First-principles data

SiP2O7 (space group No. 176) | r²SCAN | cell volume per atom 11.6 Å³/atom [lab value: SiP2O7 (P21/c): volume = 11.01 Å³/atom (diffraction)]
Sn6Mg6La (space group No. 71) | r²SCAN | cell volume per atom 25.0 Å³/atom
LaZn2GeC (space group Cmcm), +0.8% biaxial strain in the (001) plane | PBEsol | cell volume per atom 17.2 Å³/atom
YBa2S3 (space group No. 164) | r²SCAN | cell volume per atom 28.1 Å³/atom
WTa (space group No. 227) | PBEsol | cell volume per atom 16.5 Å³/atom
CuNaPS4 (space group No. 140) | r²SCAN | cell volume per atom 23.3 Å³/atom
Ta2LuLaN4O2 (space group No. 42) | r²SCAN | cell volume per atom 12.6 Å³/atom
ZrH2P2O6 (space group No. 164) | r2SCAN+rVV10 | cell volume per atom 12.3 Å³/atom [lab value: volume = 12.89 Å³/atom (diffraction)]
W2TaC2 (space group No. 71) | OFR2 | cell volume per atom 12.0 Å³/atom
Ta2Al3 (space group P4/m) | r2SCAN-L | cell volume per atom 16.2 Å³/atom
TaInSr2O6 (space group No. 225) | r²SCAN | cell volume per atom 13.7 Å³/atom [lab value: volume = 13.84 Å³/atom (diffraction)]
Na2TlNbO4 (space group I-42m), -1% biaxial strain in the (110) plane | PBEsol | cell volume per atom 16.1 Å³/atom
CoLiBO3 (space group No. 2) | r2SCAN+U | cell volume per atom 9.7 Å³/atom
Pb2SnSi13 (space group No. 111) | r²SCAN | cell volume per atom 22.9 Å³/atom
VSCl (space group No. 119) | r²SCAN | cell volume per atom 20.2 Å³/atom
MnRbTe2 (space group No. 119) | SCAN | cell volume per atom 34.6 Å³/atom
PbCu2BeSe4 (space group No. 121) | PET-OMAD-S (machine-learned potential) | cell volume per atom 21.6 Å³/atom
TmDy3Na4Se8 (space group No. 166) | r2SCAN+rVV10 | cell volume per atom 24.8 Å³/atom
Ga6YLa (space group No. 187) | r²SCAN | cell volume per atom 20.4 Å³/atom
MoVTi6C4 (space group No. 160) | HSE03+SOC | cell volume per atom 12.5 Å³/atom
MgB2GeN4 (space group No. 121), -1.2% uniaxial strain along [100] | PBEsol | cell volume per atom 8.4 Å³/atom
Au4Mg2Sr2Ba3 (space group No. 164) | r2SCAN+rVV10 | cell volume per atom 34.5 Å³/atom
Ag2BaGeTe4 (space group No. 121) | HSE06 | cell volume per atom 33.0 Å³/atom
KBaLaBr6 (space group P-31c) | r2SCAN+rVV10 | cell volume per atom 40.0 Å³/atom